TiFeGe in P-62m by r²SCAN -> E_f -0.50 eV/atom
hexagonal BeLi6O4 in P63mc, No. 186 by r²SCAN -> E_f -2.15 eV/atom
orthorhombic AlYCaBaPo5 in Cmc21, No. 36 by r²SCAN -> E_f -1.25 eV/atom
trigonal PaO2F in P3m1, No. 156 by r²SCAN+rVV10 -> E_f -3.89 eV/atom
antiperovskite SnBa3O by r²SCAN+rVV10 -> E_f -1.67 eV/atom
tetragonal Ir4Ni2TiHf in I4/mmm, No. 139 by r²SCAN -> E_f -0.68 eV/atom
monoclinic Re3AgNa2O12 in C2/c, No. 15 by r²SCAN+rVV10 -> E_f -1.81 eV/atom
rhombohedral CuBa2O2I in R-3m, No. 166 by DFT-LDA (remark: doubtful: it includes the strain energy of another functional's geometry) -> E_f -2.17 eV/atom
hexagonal Mn3CaBa3O9 in P-6m2, No. 187 by PBE+U -> E_f -2.50 eV/atom
tetragonal Rh2SrSb2 in I4/mmm, No. 139 by r²SCAN -> E_f -0.74 eV/atom
SmVO4 in I41/a by GGA-PBEsol -> E_f -3.04 eV/atom
trigonal MgPb2F6 in P-3m1, No. 164 by r²SCAN+rVV10 -> E_f -2.98 eV/atom
HfVN2 in R3m by rVV10 -> E_f -1.20 eV/atom
EuNbO4 in I41/amd by r²SCAN -> E_f -3.03 eV/atom
trigonal Al3CuPt in P3m1, No. 156 by r²SCAN -> E_f -0.66 eV/atom
tetragonal Th2SiAs3 in P-4m2, No. 115 by r²SCAN -> E_f -1.02 eV/atom
TaRe in P4/nmm by PET-OMAD-S (machine-learned potential) -> E_f -0.15 eV/atom
rhombohedral CuCoSi4 in R-3m, No. 166 by GGA-PBEsol -> E_f -0.26 eV/atom
tetragonal AgLiO2 in I4122, No. 98 by r²SCAN -> E_f -0.86 eV/atom
Ba2(C2O4)F2 in C2/m by r²SCAN+rVV10 -> E_f -2.66 eV/atom
MnNiGe in P4/nmm by GGA-PBE -> E_f -0.21 eV/atom
tetragonal PtIrBaAs2 in I-4m2, No. 119 by r²SCAN -> E_f -0.70 eV/atom
orthorhombic TiNBr (titanium nitride bromide) in Pca21, No. 29 by r²SCAN+rVV10 -> E_f -1.48 eV/atom
orthorhombic FeMgK4Se4 in I222, No. 23 by r²SCAN -> E_f -1.24 eV/atom
tetragonal Ni2YbSrN2 in P-4m2, No. 115 by r²SCAN -> E_f -0.82 eV/atom
rhombohedral MnBr3 (manganese tribromide) in R-3c, No. 167 by r²SCAN+U+rVV10 -> E_f -0.81 eV/atom
trigonal MgDy2O2Cl4 in P-3m1, No. 164 by rev-vdW-DF2 -> E_f -2.90 eV/atom
monoclinic Sb2O3 (antimony trioxide) in P21/m, No. 11 by r²SCAN+rVV10 -> E_f -1.38 eV/atom [experiment: Sb2O3 (phase not stated): formation enthalpy -698.73 kJ/mol, or -1.4484 eV/atom (298 K)]
rhombohedral ordered NaBr0.8Cl0.2 in R-3m, No. 166 by r²SCAN -> E_f -1.86 eV/atom
rhombohedral TiHfC in R3m, No. 160 by GGA-PBE (remark: doubtful: it includes the strain energy of another functional's geometry) -> E_f -0.66 eV/atom
LiZnN in P42/mmc by rev-vdW-DF2 -> E_f -0.27 eV/atom [experiment: LiZnN (F-43m): formation enthalpy -137 kJ/mol, or -0.475 eV/atom (powder, high-temperature oxide melt drop solution calorimetry)]
orthorhombic Eu4Se3F4 in Amm2, No. 38 by r²SCAN -> E_f -3.09 eV/atom